Calculated properties

- BeCd3Se4 (space group I-42m, No. 121): HSE06 hybrid DFT E_f -0.78 eV per atom
- AgCuSO4 (space group I-4, No. 82): HSE06 hybrid DFT calculated band-gap energy 2.13 eV
- Y3CoGa3Si2 (space group P-62m, No. 189): r2SCAN meta-GGA PDOS(E_F) of yttrium 4d orbitals per eV per atom of Y 0.36, PDOS(E_F) of cobalt 3d orbitals per eV per atom of Co 0.35, PDOS(E_F) of gallium 4s orbitals per eV per atom of Ga 0.012, PDOS(E_F) of gallium 4p orbitals per eV per atom of Ga 0.11, PDOS(E_F) of silicon 3p orbitals per eV per atom of Si 0.081
- zinc blende GaP: a photodiode's simulation (drift-diffusion, with HSE06's gap and carriers and r²SCAN+rVV10's spectrum) (remark: for evenly absorbed light, since the calculation absorbs none) photodiode 3 dB bandwidth 65.95 GHz, saturation current density J_sat 32420.4 A/cm²
- C3H7NO4 (space group Pna21, No. 33): r²SCAN+rVV10 avg. Bader vol. (C) 7.0 Å³, avg. Bader vol. (H) 4.8 Å³, avg. Bader vol. (O) 16.2 Å³, avg. Bader vol. (N) 6.6 Å³
- La3MgAg2 (space group P4/mmm, No. 123): r2SCAN meta-GGA bulk modulus 44.1 GPa
- wurtzite GaN: HSE06 hybrid DFT calculated band-gap energy 3.21 eV [experiment: band gap = 3.4 eV (wurtzite, optical)]
- KCaFeCl5 (space group C2/c): HSE06 hybrid DFT magnitude of the largest Fe magnetic moment within atomic spheres 3.51 Bohr magnetons
- Ca5Te3O14 (space group Cmce, No. 64): r2SCAN meta-GGA stiffness matrix element C11 230 GPa, stiffness matrix element C12 85.7 GPa, stiffness matrix element C13 79.1 GPa, stiffness matrix element C22 233 GPa, stiffness matrix element C23 83.3 GPa, stiffness matrix element C33 200 GPa
- HgMo6S8 (space group R-3, No. 148): linear response in r²SCAN λ_ep 1.93
- NdIrH6 (space group R-3m, No. 166): r2SCAN meta-GGA valence-band hole effective mass within the ab plane 0.45 m0, c-axis hole effective mass 0.38 m0
- Na6Pb3P4S16 (space group R3m, No. 160): r2SCAN meta-GGA average phonon frequency of the Na atoms 125 1/cm, average phonon frequency of the Pb atoms 59 1/cm, average phonon frequency of the P atoms 403 1/cm, average phonon frequency of the S atoms 229 1/cm
- PdTi6S12 (space group C2/m, No. 12): r2SCAN meta-GGA stiffness matrix element C11 64.7 GPa, stiffness matrix element C12 19.7 GPa, stiffness matrix element C13 40.5 GPa, stiffness matrix element C22 153 GPa, stiffness matrix element C23 36.4 GPa, stiffness matrix element C33 111 GPa
- Zr3RhIrIn3 (space group P-6, No. 174): r2SCAN meta-GGA temperature coefficient of resistivity at 300 K 0.35 % per K, resistivity ρ at T = 77 K 5.1 uOhm cm, 8 nm wire resistivity at 300 K along the best of three axes 21 uOhm cm, current-weighted electron mean free path at 300 K 8.2 nm, τ_Drude (300 K) 14 fs, electronic thermal conductivity LσT at 300 K (Wiedemann–Franz) 25 W/(m·K)
- Au(BF4)F (space group P4/n, No. 85): HSE06 hybrid DFT calculated E_g^dir 2.66 eV, calculated band gap including spin-orbit coupling 2.42 eV
- LaYGaGe (space group Amm2, No. 38): DFT (PBEsol) mean atomic volume 24.5 Å^3/atom